{"formula": "Rb₂ScInF₆", "sg": "Fm3̄m, #225", "case": "start: r²SCAN", "xc": "G0W0@r2SCAN", "lowest direct QP gap from one-shot GW starting from r2SCAN [eV]": 6.85, "energy of the minimum direct gap above Eg in r²SCAN-based G₀W₀ [eV]": 0.36}
{"formula": "KSbS₂", "sg": "C2/c, #15", "case": "start: r²SCAN", "xc": "G0W0@r2SCAN", "lowest direct QP gap from one-shot GW starting from r2SCAN [eV]": 2.92, "energy of the minimum direct gap above Eg in r²SCAN-based G₀W₀ [eV]": 0.02, "experiment": "band gap = 1.67 eV (polycrystal, 300 K, database entry flagged as not calculated)"}
{"formula": "NaCaLaTe₃", "sg": "Imm2, #44", "xc": "G0W0@r2SCAN", "lowest direct QP gap from one-shot GW starting from r2SCAN [eV]": 2.92, "energy of the minimum direct gap above Eg in r²SCAN-based G₀W₀ [eV]": 0.41}
{"formula": "RbGaH₂", "sg": "Cmcm, #63", "xc": "G0W0@r2SCAN", "lowest direct QP gap from one-shot GW starting from r2SCAN [eV]": 2.10, "energy of the minimum direct gap above Eg in r²SCAN-based G₀W₀ [eV]": 0.03}
{"formula": "Mg3P2", "sg": "P-3m1", "xc": "G0W0@r2SCAN", "lowest direct QP gap from one-shot GW starting from r2SCAN [eV]": 3.01, "energy of the minimum direct gap above Eg in r²SCAN-based G₀W₀ [eV]": 0.74, "experiment": "Mg3P2 (Ia-3): band gap = 1.6 eV (approximate value)"}
{"formula": "kyawthuite (BiSbO₄)", "case": "start: r²SCAN", "xc": "G0W0@r2SCAN", "lowest direct QP gap from one-shot GW starting from r2SCAN [eV]": 4.65, "energy of the minimum direct gap above Eg in r²SCAN-based G₀W₀ [eV]": 0.06}
{"formula": "α-CsSnBr₃", "case": "start: r²SCAN", "xc": "G0W0@r2SCAN", "lowest direct QP gap from one-shot GW starting from r2SCAN [eV]": 1.16, "energy of the minimum direct gap above Eg in r²SCAN-based G₀W₀ [eV]": 0.00}
{"formula": "wurtzite SiC", "xc": "G0W0@r2SCAN", "lowest direct QP gap from one-shot GW starting from r2SCAN [eV]": 5.40, "energy of the minimum direct gap above Eg in r²SCAN-based G₀W₀ [eV]": 1.89, "experiment": "SiC (3C, F-43m): smallest direct gap = 6.0 eV (298 K)"}
{"formula": "Na3Sc(BO3)2", "sg": "Pnnm", "xc": "G0W0@r2SCAN", "lowest direct QP gap from one-shot GW starting from r2SCAN [eV]": 5.97, "energy of the minimum direct gap above Eg in r²SCAN-based G₀W₀ [eV]": 0.00}
{"formula": "ZnIn₂S₄", "sg": "I4̄, #82", "case": "start: r²SCAN", "xc": "G0W0@r2SCAN", "lowest direct QP gap from one-shot GW starting from r2SCAN [eV]": 3.02, "energy of the minimum direct gap above Eg in r²SCAN-based G₀W₀ [eV]": 0.00, "experiment": "ZnIn2S4 (hexagonal, P63mc): band gap = 2.4 eV (powder, UV-vis diffuse reflectance)"}
{"formula": "3C-GaP", "xc": "G0W0@r2SCAN", "lowest direct QP gap from one-shot GW starting from r2SCAN [eV]": 2.88, "energy of the minimum direct gap above Eg in r²SCAN-based G₀W₀ [eV]": 0.46, "experiment": "smallest direct gap = 2.88 eV"}
{"formula": "ordered Rb₀.₅Na₀.₅BH₄", "sg": "R3̄m, #166", "case": "start: r²SCAN", "xc": "G0W0@r2SCAN", "lowest direct QP gap from one-shot GW starting from r2SCAN [eV]": 9.39, "energy of the minimum direct gap above Eg in r²SCAN-based G₀W₀ [eV]": 0.32}
{"formula": "CsMgCl₃", "sg": "P6₃/mmc, #194", "xc": "G0W0@r2SCAN", "lowest direct QP gap from one-shot GW starting from r2SCAN [eV]": 8.58, "energy of the minimum direct gap above Eg in r²SCAN-based G₀W₀ [eV]": 0.00, "experiment": "band gap = 8.5 eV"}
{"formula": "Ca₂MgWO₆", "sg": "R3, #146", "case": "start: r²SCAN", "xc": "G0W0@r2SCAN", "lowest direct QP gap from one-shot GW starting from r2SCAN [eV]": 5.46, "energy of the minimum direct gap above Eg in r²SCAN-based G₀W₀ [eV]": 0.00}
{"formula": "NaSbAsF₇", "sg": "P1, #1", "xc": "G0W0@r2SCAN", "lowest direct QP gap from one-shot GW starting from r2SCAN [eV]": 8.21, "energy of the minimum direct gap above Eg in r²SCAN-based G₀W₀ [eV]": 0.32}
{"formula": "Li2Cd3SiAs4", "sg": "P-42m", "case": "start: r²SCAN", "xc": "G0W0@r2SCAN", "lowest direct QP gap from one-shot GW starting from r2SCAN [eV]": 0.97, "energy of the minimum direct gap above Eg in r²SCAN-based G₀W₀ [eV]": 0.00}
{"formula": "ordered Sn₀.₅Ge₀.₅Te", "sg": "Cm, #8", "case": "start: r²SCAN", "xc": "G0W0@r2SCAN", "lowest direct QP gap from one-shot GW starting from r2SCAN [eV]": 0.69, "energy of the minimum direct gap above Eg in r²SCAN-based G₀W₀ [eV]": 0.02}
{"formula": "ThHfTe₅", "sg": "P2₁/m, #11", "case": "start: r²SCAN", "xc": "G0W0@r2SCAN", "lowest direct QP gap from one-shot GW starting from r2SCAN [eV]": 1.25, "energy of the minimum direct gap above Eg in r²SCAN-based G₀W₀ [eV]": 0.10}
{"formula": "Cs₂HfCl₆", "sg": "Fm3̄m, #225", "case": "start: r²SCAN", "xc": "G0W0@r2SCAN", "lowest direct QP gap from one-shot GW starting from r2SCAN [eV]": 7.17, "energy of the minimum direct gap above Eg in r²SCAN-based G₀W₀ [eV]": 0.00, "experiment": "optical gap = 5.6 eV (powder, photoluminescence excitation maximum of the intrinsic 375 nm emission)"}
{"formula": "KNaO", "sg": "P1̄, #2", "case": "start: r²SCAN", "xc": "G0W0@r2SCAN", "lowest direct QP gap from one-shot GW starting from r2SCAN [eV]": 3.77, "energy of the minimum direct gap above Eg in r²SCAN-based G₀W₀ [eV]": 0.05}
{"formula": "ZnAl2SiP4", "sg": "Pmc21", "case": "start: r²SCAN", "xc": "G0W0@r2SCAN", "lowest direct QP gap from one-shot GW starting from r2SCAN [eV]": 2.68, "energy of the minimum direct gap above Eg in r²SCAN-based G₀W₀ [eV]": 0.09}
{"formula": "ordered In₀.₇₅Ga₀.₂₅P", "sg": "P4̄3m, #215", "case": "start: r²SCAN", "xc": "G0W0@r2SCAN", "lowest direct QP gap from one-shot GW starting from r2SCAN [eV]": 1.64, "energy of the minimum direct gap above Eg in r²SCAN-based G₀W₀ [eV]": 0.00, "experiment": "In0.75Ga0.25P (P63mc): band gap = 1.6 eV (nanostructure, 10 K, photoluminescence assigned to band-to-band emission)"}
{"formula": "Na₄SrAs₂", "sg": "R3̄m, #166", "case": "start: r²SCAN", "xc": "G0W0@r2SCAN", "lowest direct QP gap from one-shot GW starting from r2SCAN [eV]": 1.60, "energy of the minimum direct gap above Eg in r²SCAN-based G₀W₀ [eV]": 0.03}